Simulation summary

formula; space group; system; experiment; method; result
Y2ScInN4; #99; -; -; GGA-PBEsol; "wavenumber of the lowest-lying optical phonon at the Brillouin zone centre (negative if imaginary) 31.17 1/cm; linear CTE α_avg (300 K) 9.748 10⁻⁶/K; α_⊥c(300 K) 12.31 10⁻⁶/K; linear thermal expansion coefficient parallel to the c axis at 300 K 4.616 10⁻⁶/K; Grüneisen parameter at 300 K 1.979; isobaric heat capacity at 300 K 167.44 J/(mol K)"
L12 scandium trialuminide (ScAl3); -; under an applied pressure of 10 GPa; ScAl3 (Pm-3m) at ambient pressure: linear thermal expansion coefficient = 16 10⁻⁶/K (polycrystal, 298 to 1173 K, push-rod dilatometry); GGA-PBEsol; "wavenumber of the lowest-lying optical phonon at the Brillouin zone centre (negative if imaginary) 278.9 1/cm; linear CTE α_avg (300 K) 8.334 10⁻⁶/K; Grüneisen parameter at 300 K 1.402; isobaric heat capacity at 300 K 87.28 J/(mol K); entropy at 298.15 K 81.76 J/(mol K)"
Ti2ZrC3; #139; -; -; GGA-PBEsol; "wavenumber of the lowest-lying optical phonon at the Brillouin zone centre (negative if imaginary) 206.5 1/cm; linear CTE α_avg (300 K) 5.935 10⁻⁶/K; Grüneisen parameter at 300 K 1.607; isobaric heat capacity at 300 K 109.26 J/(mol K); entropy at 298.15 K 87.66 J/(mol K)"
Nb2CAs MAX phase; #194; -; linear thermal expansion coefficient = 7.3 10⁻⁶/K (211 MAX phase, polycrystal, dilatometry); GGA-PBEsol; "wavenumber of the lowest-lying optical phonon at the Brillouin zone centre (negative if imaginary) 114.9 1/cm; linear CTE α_avg (300 K) 5.800 10⁻⁶/K; Grüneisen parameter at 300 K 1.566; isobaric heat capacity at 300 K 84.20 J/(mol K); entropy at 298.15 K 90.52 J/(mol K)"
CuAl3; #139; -; -; GGA-PBEsol; "wavenumber of the lowest-lying optical phonon at the Brillouin zone centre (negative if imaginary) 119.1 1/cm; linear CTE α_avg (300 K) 20.42 10⁻⁶/K; α_⊥c(300 K) 20.76 10⁻⁶/K; linear thermal expansion coefficient parallel to the c axis at 300 K 19.74 10⁻⁶/K; Grüneisen parameter at 300 K 2.382; isobaric heat capacity at 300 K 96.60 J/(mol K)"
ε-TiH2; I4/mmm; -; "heat capacity = 30.12 J/(mol K) (295 K, quoted literature value), standard entropy = 29.7 J/(mol K) (298.15 K); TiH2 (Fm-3m): linear thermal expansion coefficient = 12.53 10⁻⁶/K (powder, 303 to 673 K, in-situ EXAFS)"; PET-OMAD-S (machine-learned potential); "wavenumber of the lowest-lying optical phonon at the Brillouin zone centre (negative if imaginary) 1152 1/cm; linear CTE α_avg (300 K) 10.32 10⁻⁶/K; Grüneisen parameter at 300 K 1.920; isobaric heat capacity at 300 K 27.999 J/(mol K); entropy at 298.15 K 27.876 J/(mol K)"
cubic BaF2; Fm-3m; -; Grüneisen parameter = 1.806 (fluorite, single crystal, 298 K), heat capacity = 71.1 J/(mol K) (300.7 K), standard entropy = 96.4 J/(mol K) (298 K); PET-OMAD-S (machine-learned potential); "wavenumber of the lowest-lying optical phonon at the Brillouin zone centre (negative if imaginary) 174.6 1/cm; linear CTE α_avg (300 K) 20.78 10⁻⁶/K; Grüneisen parameter at 300 K 1.917; isobaric heat capacity at 300 K 72.60 J/(mol K); entropy at 298.15 K 98.97 J/(mol K)"
rutile zinc fluoride (ZnF2); #136; -; linear thermal expansion coefficient = 9.8 10⁻⁶/K, Grüneisen parameter = 0.97, heat capacity = 65.7 J/(mol K) (298 K), standard entropy = 73.68 J/(mol K) (298 K); GGA-PBEsol; "wavenumber of the lowest-lying optical phonon at the Brillouin zone centre (negative if imaginary) 57.96 1/cm; linear CTE α_avg (300 K) 6.894 10⁻⁶/K; Grüneisen parameter at 300 K 0.738; isobaric heat capacity at 300 K 65.52 J/(mol K); entropy at 298.15 K 76.56 J/(mol K)"
CdPt; P-6m2; -; -; GGA-PBEsol; "wavenumber of the lowest-lying optical phonon at the Brillouin zone centre (negative if imaginary) 83.62 1/cm; linear CTE α_avg (300 K) 13.56 10⁻⁶/K; α_⊥c(300 K) 16.09 10⁻⁶/K; linear thermal expansion coefficient parallel to the c axis at 300 K 8.511 10⁻⁶/K; Grüneisen parameter at 300 K 2.749; isobaric heat capacity at 300 K 50.96 J/(mol K)"
wurtzite indium arsenide (InAs); #186; -; "InAs (F-43m): linear thermal expansion coefficient = 4.52 10⁻⁶/K (300 K), Grüneisen parameter = 0.57 (high-temperature value, thermal expansion); InAs (cubic, F-43m): heat capacity = 47.78 J/(mol K); InAs (zincblende, F-43m): linear thermal expansion coefficient = 4.52 10⁻⁶/K (300 K), linear thermal expansion coefficient = 4.5 10⁻⁶/K (300 K)"; GGA-PBEsol; "wavenumber of the lowest-lying optical phonon at the Brillouin zone centre (negative if imaginary) 36.73 1/cm; linear CTE α_avg (300 K) 4.786 10⁻⁶/K; α_⊥c(300 K) 4.602 10⁻⁶/K; linear thermal expansion coefficient parallel to the c axis at 300 K 5.154 10⁻⁶/K; Grüneisen parameter at 300 K 0.568; isobaric heat capacity at 300 K 47.70 J/(mol K)"
alpha-quartz silica (SiO2); -; -; linear thermal expansion coefficient = 13.7 10⁻⁶/K (quartz, in the basal plane), Grüneisen parameter = 0.667 (quartz, thermal Grüneisen parameter), heat capacity = 44.39 J/(mol K) (low quartz (α), 298 K), standard entropy = 42.09 J/(mol K) (α-quartz, 298 K); GGA-PBEsol; "wavenumber of the lowest-lying optical phonon at the Brillouin zone centre (negative if imaginary) 120.5 1/cm; α_⊥c(300 K) 14.30 10⁻⁶/K; Grüneisen parameter at 300 K 0.623; isobaric heat capacity at 300 K 45.51 J/(mol K); entropy at 298.15 K 44.10 J/(mol K)"
ordered InAs0.75Sb0.25; #121; -; -; GGA-PBEsol; "wavenumber of the lowest-lying optical phonon at the Brillouin zone centre (negative if imaginary) 44.26 1/cm; linear CTE α_avg (300 K) 4.793 10⁻⁶/K; Grüneisen parameter at 300 K 0.559; isobaric heat capacity at 300 K 47.92 J/(mol K); entropy at 298.15 K 81.52 J/(mol K)"
ZnAl2Se4 (zinc aluminum selenide); #82; -; -; GGA-PBEsol; "wavenumber of the lowest-lying optical phonon at the Brillouin zone centre (negative if imaginary) 79.68 1/cm; linear CTE α_avg (300 K) 8.074 10⁻⁶/K; Grüneisen parameter at 300 K 0.644; isobaric heat capacity at 300 K 160.44 J/(mol K); entropy at 298.15 K 230.30 J/(mol K)"
fluorite cadmium fluoride (CdF2); #225; under an applied pressure of 5 GPa; "CdF2 (Fm-3m) at ambient pressure: Grüneisen parameter = 2.45, heat capacity = 66.9 J/(mol K) (298.15 K), standard entropy = 77.4 J/(mol K) (single crystal, 298 K); CdF2 (fluorite, Fm-3m) at ambient pressure: linear thermal expansion coefficient = 19 10⁻⁶/K"; PET-OMAD-S (machine-learned potential); "wavenumber of the lowest-lying optical phonon at the Brillouin zone centre (negative if imaginary) 246.3 1/cm; linear CTE α_avg (300 K) 15.81 10⁻⁶/K; Grüneisen parameter at 300 K 2.168; isobaric heat capacity at 300 K 68.37 J/(mol K); entropy at 298.15 K 79.53 J/(mol K)"
Ge3Si; P-4m2; -; -; PET-OMAD-S (machine-learned potential); "wavenumber of the lowest-lying optical phonon at the Brillouin zone centre (negative if imaginary) 83.62 1/cm; linear CTE α_avg (300 K) 4.269 10⁻⁶/K; α_⊥c(300 K) 1.507 10⁻⁶/K; linear thermal expansion coefficient parallel to the c axis at 300 K 9.792 10⁻⁶/K; Grüneisen parameter at 300 K 0.529; isobaric heat capacity at 300 K 89.88 J/(mol K)"
CaCd2Sb2; #164; -; -; PET-OMAD-S (machine-learned potential); "wavenumber of the lowest-lying optical phonon at the Brillouin zone centre (negative if imaginary) 44.37 1/cm; linear CTE α_avg (300 K) 20.03 10⁻⁶/K; α_⊥c(300 K) 19.32 10⁻⁶/K; linear thermal expansion coefficient parallel to the c axis at 300 K 21.46 10⁻⁶/K; Grüneisen parameter at 300 K 1.776; isobaric heat capacity at 300 K 125.60 J/(mol K)"